Simulation summary

Q: What does rVV10 give for Ge3O4 (P21/c)?
A: The E_form is -1.51 eV per atom.

Task: estimate the r2SCAN+U result for Li2Ni(CO3)2 (P21/c).
Answer: magnetic moment on the nickel atom 1.69 μ_B

Task: estimate the r2SCAN+rVV10 result for CsAu (Pm-3m).
Answer: volumetric mass density 7.41 g/cm^3, energy relative to competing phases -20 meV atom⁻¹ and E_coh per atom 2.60 eV per atom
Measurements on CsAu (Pm-3m) find a density of 7.065 g/cm³ (CsCl type).

Task: estimate the DFT-r2SCAN result for ZrMnSi2 (Pbam, orthorhombic).
Answer: volume 14.9 Å3/atom
Experiment gives ZrMnSi2 (Immm) a volume of 14.72 Å³/atom (diffraction).